Cl1 Fe1 Mo1 S4 (space group P4/nmm, No. 129) was studied in HSE06, where its net magnetic moment μ equals 0.00 μ_B/atom.

Within r2SCAN, the (111) surface of Sr2FeMoO6 (space group Fm-3m) (ending in half a plane of Fe over SrO3) is found to have a vacuum work function of 3.23 eV.

Within LDA, Hg1 Mg2 Se3 Te1 Zn1 (space group Pmm2, No. 25) (remark: doubtful) is found to have a static k value of 11.0.

the quartz-type GeO2(0001)/Pb(111) interface was studied in r2SCAN+rVV10 with HSE06 band edges, where its ΦBn equals 0.22 eV.

Within r2SCAN+U, Ba1 Mn2 O6 Pr1 (space group P4/mmm, No. 123) is found to have an interband contribution to ε2 at 0.5 eV of 2.8, an interband contribution to ε2 at 0.75 eV of 2.8, an interband contribution to ε2 at 1 eV of 2.9, an interband contribution to ε2 at 1.25 eV of 2.8, an interband contribution to ε2 at 1.5 eV of 3.0 and an interband contribution to ε2 at 2 eV of 3.4.

The Sn vacancy in S3 Sn2 Te1 (space group C2/m, No. 12) (on the 4i (0.25, 0, 0.5) site) was studied in r2SCAN+rVV10 with HSE06 band edges, where its double donor level (2+/+) above Ev equals 0.60 eV, its double donor level (2+/+) below Ec equals 0.46 eV, its donor level (+/0) above Ev equals 0.95 eV and its donor level (+/0) below Ec equals 0.10 eV.

Cu3 Ga2 O18 Se6 (space group P2_1/c, No. 14) was studied in r2SCAN, where its convex hull distance ΔE_hull equals 0.0 meV per atom, its cohesion energy equals 3.90 eV/atom and its crystallographic density Dx equals 4.77 g/cm^3.

Within HSE06, BiMnInO6 (space group P-31c) is found to have a calculated energy band gap of 2.74 eV.

Within TASK, Si on the As site (next to 3 Al and 1 Ga) in Al4 As4 Ga1 P1 (space group Cm, No. 8) (1 out of 20) is found to have a calculated max. energy gap near EF of 2.180 eV and a calculated highest occupied to lowest unoccupied eigenvalue gap of 0.000 eV.

Within HSE06, B4 Sc1 W1 (space group Pbam, No. 55) is found to have a calculated minimum direct band gap of 0.57 eV, a crystallographic density Dx of 7.66 g/cm^3 and a formation energy ΔEcp relative to the most competing phases of 126 meV per atom.

Within r2SCAN, P2 Pd15 (space group R-3, No. 148) is found to have a V/N of 15.0 Å³ per atom. Measurements on it find a volume of 14.65 Å³/atom (diffraction).

RbLiGeF6 (space group P312) was studied in r2SCAN, where its lowest q = 0 optical phonon frequency ν_opt (minus sign if imaginary) equals 66.17 cm⁻¹, its ⟨ε∞⟩ equals 1.866, its orientationally averaged refractive index in the long-wavelength limit equals 1.366 and its Δn (ne − no) equals -0.003.

Within HSE06, CsCuFeF6 (space group P1) is found to have a maximum absolute local magnetic moment on Fe (atomic-sphere integration) of 4.08 Bohr magnetons, a maximum absolute local magnetic moment on Cu (atomic-sphere integration) of 0.83 Bohr magnetons and a maximum absolute local magnetic moment on F (atomic-sphere integration) of 0.11 Bohr magnetons.

Co2 Ge2 Ti1 Zn1 (space group P-3m1, No. 164) was studied in PBEsol, where its density of states N(E) averaged over approximately EF ± 0.2 eV equals 0.722 states/eV per atom, its GH equals 65.00 GPa, its Hill-averaged Young's modulus equals 171.5 GPa, its elastic stiffness constant C11 equals 302.9 GPa, its elastic stiffness constant C12 equals 131.0 GPa and its elastic stiffness constant C13 equals 99.48 GPa.

Within r2SCAN, In1 Sr2 (space group P-62m, No. 189) is found to have an elastic shear modulus of 12.7 GPa, a Young's modulus of 32.2 GPa, a Poisson ratio of 0.26, a crystallographic density Dx of 3.94 g/cm^3, a bulk modulus under hydrostatic loading of 22.6 GPa and a Ranganathan–Ostoja-Starzewski anisotropy index of 0.73.

Nb1 Ti2 Zn3 (space group P4/mmm, No. 123) was studied in r2SCAN, where its elastic constant C11 equals 224 GPa, its elastic constant C12 equals 63.4 GPa, its elastic constant C13 equals 102 GPa, its elastic constant C33 equals 176 GPa, its elastic constant C44 equals 117 GPa and its elastic constant C66 equals 44.8 GPa.

Be2 K2 O15 Si6 (space group Cmc2_1, No. 36) was studied in r2SCAN, where its static k value equals 5.2.

Within r2SCAN, Ce4 Ni1 O1 S6 (space group P6_3mc, No. 186) is found to have a nearest-neighbour Ni–S distance of 2.16 Å, a nearest-neighbour Ce–O distance of 2.35 Å and a nearest-neighbour Ce–S distance of 2.81 Å.

SrHfO3 (space group Cmcm) was studied in r2SCAN, where its lowest q = 0 optical phonon frequency ν_opt (minus sign if imaginary) equals -76.67 cm⁻¹, its ⟨ε∞⟩ equals 4.081 and its orientationally averaged refractive index in the long-wavelength limit equals 2.020.

Fe1 Mn1 Ti2 (110) (space group Fm-3m, No. 225) (terminated by Fe1 Mn1 Ti2 over Fe1 Mn1 Ti2) was studied in r2SCAN, where its μ_loc (topmost Ti atoms) equals 1.18 Bohr magnetons, its μ_loc (topmost Mn atoms) equals 3.48 Bohr magnetons and its μ_loc (topmost Fe atoms) equals 2.51 Bohr magnetons.

amorphous Ge33Sb24Se24S19 was studied in r2SCAN+rVV10 (remark: a learned potential made the glass), where its dens. equals 4.719 g/cm^3, its Young's modulus equals 31.137 GPa, its mean coordination equals 2.943, its average bond length equals 2.523 Å and its formation energy E_f equals -0.098 eV/atom.

Within PET-OMAD-S (machine-learned potential), Cs2 Mg1 S4 Si1 (space group I-42m, No. 121) is found to have an elastic stiffness constant C44 of 6.18 GPa, a Voigt-Reuss-Hill Poisson ratio ν_VRH of 0.309, a longitudinal acoustic velocity (polycrystalline average) of 3.432 km/s, a vt (polycrystal) of 1.805 km/s and a θD from elastic constants of 199.8 K.

Hg1 Mg2 S4 Zn1 (space group P-42m, No. 111) was studied in HSE06, where its V/N equals 22.7 Å³ per atom.

Within r2SCAN, Mg1 O3 Pt1 (space group R3c, No. 161) is found to have a spontaneous polarisation of 56.7 μC/cm², an upper bound on the polarization switching barrier of 129 meV per atom, a polar double-well depth (upper bound) of 129 meV per atom, an upper limit of the intrinsic coercive field of 54.8 MV/cm and an E_nonpolar − E_polar of 129 meV per atom.

Within rev-vdW-DF2, Sb2S2Te (space group C2/m) (remark: doubtful) is found to have a hole effective mass mh* harmonically averaged over directions of 0.675 m_e.

Within r2SCAN+rVV10, Al2 Mg2 S5 (space group P-3m1, No. 164) is found to have an in-plane (ab) hole effective mass of 1.4 m_e.

Within r2SCAN, Be8 Ru3 Ti1 (space group P3m1, No. 156) is found to have a lightness (L*) of 81, a colour parameter a* of 0.00, a CIELAB b* (+ yellow, − blue) of 1 and a chroma C* of 1.

BiIn3Te4 (space group I4/mmm) was studied in r2SCAN+rVV10, where its E_f equals -0.32 eV/atom.

the 2D heterostructure ZrNI/WSSe was studied in r2SCAN+rVV10 with HSE06 band edges (remark: this method failed a lab check: barrier for holes), where its valence band step from ZrNI to WSSe equals 0.167 eV.

Al1 Sr2 Zn2 (space group C2/m, No. 12) was studied in r2SCAN, where its electron occupation of the 3d subshell per zinc atom equals 10, its occupied Zn 3d band centre relative to EF equals -7.22 eV, its electron occupation of the 3p subshell per aluminum atom equals 3.4 and its occupied Al 3p band centre relative to EF equals -1.71 eV.

the tetragonal NbAs(101)/zinc-blende ZnTe(110) interface was studied in r2SCAN+rVV10, where its shortest interfacial contact distance equals 2.48 Å and its interface dipole potential equals 0.49 eV.

Within r2SCANh, orthorhombic lanthanum titanium trioxide (space group Pnma, No. 62) is found to have a net magnetic moment μ of 0.00 μ_B/atom. As measured, LaTiO3 (phase not stated) has a saturation moment per atom of 0.0014 μB (4.2 K, weak ferromagnet).